r2SCAN predicts that EuB2OF6 (P1, #1) has a volume per atom of 11.2 Å³/atom. r2SCAN+rVV10 gives BaRu2Sb2 (I4/mmm) a volume per atom of 24.1 Å³/atom. PBE predicts that Al3Cu4Ta6 (C2/m, #12) has a volume per atom of 15.2 Å³/atom. PBE predicts that Ir4Na3Sb4 (I-43m, #217) has a volume per atom of 23.5 Å³/atom. LDA gives Cd4Te3S (P-43m, #215) a volume per atom of 30.2 Å³/atom. r2SCAN+rVV10 predicts that LaN (Fm-3m) has a volume per atom of 18.5 Å³/atom. r2SCAN+rVV10 gives Mn2CdO8 (P-3m1, #164) a volume per atom of 13.4 Å³/atom. As measured, unstrained PbSe (Fm-3m) has a volume of 28.67 Å³/atom (298 K, diffraction). GFN1-xTB (tight binding) gives rock-salt PbSe (Fm-3m) (+4.5% uniaxial strain along [001]) a volume per atom of 27.1 Å³/atom. rVV10 predicts that B2 AlCo (Pm-3m, #221) ((001) in-plane biaxial strain of -0.5%) has a volume per atom of 11.6 Å³/atom. r2SCAN gives Pb2CdCa3 (P-3m1, #164) a volume per atom of 28.9 Å³/atom. r2SCAN gives Al5Ni2Li (I4/mmm, #139) a volume per atom of 13.9 Å³/atom. Experiment gives unstrained InNa (Fd-3m) a volume of 24.63 Å³/atom (diffraction). r2SCAN gives B32 InNa ((001) in-plane biaxial strain of +2.4%) a volume per atom of 25.1 Å³/atom.